DFT results

Task: estimate the r²SCAN result for zinc-blende ZnS (F-43m) (remark: without LO-TO splitting).
Answer: highest zone-center phonon frequency 273 cm-1
As measured, ZnS (F-43m) has a highest zone-centre phonon of 277.5 cm⁻¹ (16 K, Raman scattering).

Task: estimate the the study of a defect (r²SCAN+rVV10, along one configuration coordinate) result for a substitutional Al impurity at the Si site in orthorhombic SiS2 (remark: relaxed again to a volume 8% smaller than its try's).
Answer: room-temperature width of the acceptor's emission band 0.17 eV

Q: What does r²SCAN give for Na2Zn(SO4)2·4H2O (P21/c)?
A: The quadrupole coupling size (Zn) is 7.78 MHz, the highest NQR line (Zn) is 2.28 MHz, the field gradient Vzz (S) is -1.03 ×10²¹ V/m², the field gradient's asymmetry (S) is 0.43, the quadrupole coupling size (S) is 1.73 MHz and the highest NQR line (S) is 0.889 MHz.

Q: What does HSE give for a neutral Cd monovacancy (site 4 of 4) in trigonal Cd4HgZnS6 (P3m1, #156) (36-atom cell, chemical potentials of the pure elements) (remark: doubtful: it includes the strain energy of another functional's geometry)?
A: The formation energy is 4.97 eV.